Computed values

DFT-PBEsol gives AlIn<sub>5</sub>B<sub>2</sub>N<sub>8</sub> (P3m1, #156) (at a pressure of 3 GPa) an atomic volume of 12.2 Å3/atom.
DFT-r2SCAN gives gallium orthovanadate (Cmcm, #63) an atomic volume of 11.5 Å3/atom.
Measurements on Cu2SnS3 (Cc) find a volume of 20.11 Å³/atom (diffraction). PET-OMAD-S (machine-learned potential) gives Cu2SnS3 (Imm2) an atomic volume of 19.5 Å3/atom.
DFT-r2SCAN gives UPd2Al3 (P6/mmm) an atomic volume of 17.7 Å3/atom.
DFT-r2SCAN gives Zn<sub>4</sub>Pd<sub>4</sub>Ba<sub>3</sub> (I-43m, #217) an atomic volume of 23.4 Å3/atom.
AM05 predicts that chromium diarsenide (P6<sub>3</sub>/mmc, #194) has an atomic volume of 16.7 Å3/atom.
DFT-r2SCAN predicts that Zn<sub>3</sub>Hf (Pm-3m, #221) has an atomic volume of 16.0 Å3/atom.
DFT-r2SCAN predicts that ScCsS<sub>2</sub> (C2/c, #15) has an atomic volume of 36.2 Å3/atom.
DFT-r2SCAN predicts that ZnBeSeTe (P3m1, #156) (at a pressure of 0.5 GPa) has an atomic volume of 22.5 Å3/atom.
DFT-r2SCAN gives Ir<sub>5</sub>Co<sub>4</sub> (Immm, #71) an atomic volume of 12.9 Å3/atom.
DFT-r2SCAN predicts that Ti<sub>2</sub>Sr<sub>2</sub>Sb<sub>2</sub>OF<sub>2</sub> (I4/mmm, #139) has an atomic volume of 19.7 Å3/atom.
r²SCAN+rVV10 predicts that Ti<sub>5</sub>NaO<sub>4</sub> (P6<sub>3</sub>mc, #186) has an atomic volume of 11.3 Å3/atom.